Computed values

PBEsol predicts that TaPt2 (space group Immm) (at 6 GPa) has a min. optical phonon freq. at Γ (imag. as negative) of 114.7 cm^-1.
r2SCAN gives Mg₂Ir₂AgZn₅ (space group P4/mbm, no. 127) a wavelength of the dip in R(λ) of 410 nm and a R_min at the reflectivity dip of 46 %.
r2SCAN predicts that La₂Ag₂Zn₃ (space group C2/m, no. 12) has a L* value of 82, a color coordinate a* of 1, a b* value of 2 and a colour coordinate C* (CIELAB) of 2.
r2SCAN predicts that Mg₂GaO₂(BO₃) (space group Pbam, no. 55) has a wavenumber of the highest-lying longitudinal polar phonon of 1403 cm^-1.
r2SCAN predicts that ZnGeF6 (space group R-3) has an electron Fröhlich parameter α_e of 3.41, an E_b (electron polaron) of 187 meV, an effective mass of the electron polaron of 1.1 mₑ and an effective LO phonon energy ħω_LO of 52 meV.
r2SCAN gives Mg3CuAg2 (space group P4/mmm) a 400–700 nm absorption cross section per volume of a sphere in water in the small-particle limit of 11 μm²/μm³ and a 700–1350 nm absorption cross section per volume of a sphere in water in the small-particle limit of 3.1 μm²/μm³.
PBEsol predicts that ScTe (space group P6₃/mmc, no. 194) (at a pressure of 4.5 GPa) has a DOS within ~0.2 eV of E_F of 0.500 states/eV per atom.
HSE06 gives BaSc₂Te₄ (space group Cmcm, no. 63) a calculated largest E_g near the Fermi energy of 0.844 eV and a calculated ε(lowest unoccupied) − ε(highest occupied) of 0.844 eV.
r²SCAN with spin–orbit coupling predicts that K3MnSc3Te8 (space group R-3m) has a local orbital moment on Mn for spin quantisation along the c axis of 0.051 Bohr magnetons and an orbital magnetic moment of manganese with spins along the a axis of 0.046 Bohr magnetons.
DD-RSH-CAM gives Ce on Na's site in Na2BeB2O5 (space group C2/c) a charge-state transition level (3+/2+) referenced to the VBM of 1.61 eV, a charge-state transition level (3+/2+) under the CBM of 8.03 eV, a charge-state transition level (2+/+) referenced to the VBM of 6.79 eV, a charge-state transition level (2+/+) under the CBM of 2.85 eV, a charge-state transition level (+/0) referenced to the VBM of 7.25 eV and a charge-state transition level (+/0) under the CBM of 2.39 eV.
HSE06 gives KLuS₂ (space group P6₃/mmc, no. 194) a calculated lowest direct bandgap of 4.17 eV and a calculated E_g (with SOC) of 3.25 eV. As measured, KLuS2 (R-3m) has an optical gap of 4.03 eV (at room temperature, by photoluminescence excitation, on Eu-doped single-crystalline platelets).
isotropic Eliashberg theory in PBEsol predicts that YFeSi (space group P4/nmm) has a superconducting transition temperature from isotropic Eliashberg theory of 0.4 K.
r2SCAN gives Li₄Ca₂MgSi₂N₆ (space group C2/m, no. 12) a Si–N nearest-neighbor distance of 1.74 Å, a Li–N nearest-neighbor distance of 2.11 Å, a Mg–N nearest-neighbor distance of 2.19 Å and a Ca–N nearest-neighbor distance of 2.42 Å.
r2SCAN predicts that La₂Cu₄ZnGa₃ (space group P-4m2, no. 115) has a 5d-projected local density of states at the Fermi level per eV per lanthanum atom of 1.31, a 4f-projected local density of states at the Fermi level per eV per lanthanum atom of 0.095, a 3d-projected local density of states at the Fermi level per eV per copper atom of 0.15, a 3d-projected local density of states at the Fermi level per eV per zinc atom of 0.012, a 4s-projected local density of states at the Fermi level per eV per gallium atom of 0.041 and a 4p-projected local density of states at the Fermi level per eV per gallium atom of 0.76.
r²SCAN+rVV10 with HSE06 band edges predicts that an As_P center in SrCaP₂ (space group P-62m, no. 189) (Wyck. 2e, frac. coords [0, 0, 0.19]) has a charge-state transition level (0/-) referenced to the VBM of 0.98 eV and a charge-state transition level (0/-) under the CBM of 0.16 eV.
PBEsol with spin–orbit coupling predicts that Pt₃Te₂ (space group R32, no. 155) has a total e–ph coupling constant of 0.25, a partial λ of the lowest three phonon branches relative to λ_tot of 34 %, a T_c of 0.00 K, an anisotropic superconducting transition temperature of 0.00 K, a γ (with electron-phonon mass enhancement) of 4.9 mJ/(K² mol of formula units) and a sum of the spin-up and spin-down DOS at the Fermi energy of 0.33 per eV per atom.
HSE06 with spin–orbit coupling gives electron carriers in Ag₂Hf(BO₃)₂ (space group C2/m, no. 12) a thermopower at 900 K for a doping level of 1e+18 cm⁻³ of -532 μV/K, a thermopower at 900 K for a doping level of 1e+19 cm⁻³ of -335 μV/K and a thermopower at 900 K for a doping level of 1e+20 cm⁻³ of -154 μV/K.
r2SCAN predicts that Y₂PtSi₃ (space group P6/mmm, no. 191) has a formation enthalpy of -1.09 eV/atom.
r2SCAN predicts that YAu₈In₂ (space group C2/m, no. 12) has a DOS at the Fermi level (SOC included) of 0.28 per eV per atom.
HSE06 predicts that Cu₂GaAlS₄ (space group P1, no. 1) has a formation enthalpy of -0.79 eV/atom.
r2SCAN gives Cu₂HgSiS₄ (space group I-42m, no. 121) a per-axis u_rms of Hg at T = 0 K of 4.3 pm and a per-axis u_rms of Hg at room temperature of 14.0 pm.
MACE-MPA-0 (machine-learned potential) predicts that Cu3Al (space group I4/mmm) has a min. optical phonon freq. at Γ (imag. as negative) of 138.9 cm^-1.
r²SCAN+D3 predicts that amorphous Ge₅Si₂₀Te₄₁.₂Se₃₃.₈ (at.%) (remark: a learned potential made the glass) has a calculated electronic gap not counting tail states of 1.49 eV.
r2SCAN gives GdBi₃V₄O₁₆ (space group C222, no. 21) a principal component of the electric field gradient at the gadolinium site of 6.24 ×10²¹ V/m², a gadolinium electric field gradient (EFG) asymmetry parameter of 0.21, a Gd quadrupolar coupling magnitude of 192 MHz and a highest pure quadrupole resonance frequency of gadolinium of 96.6 MHz.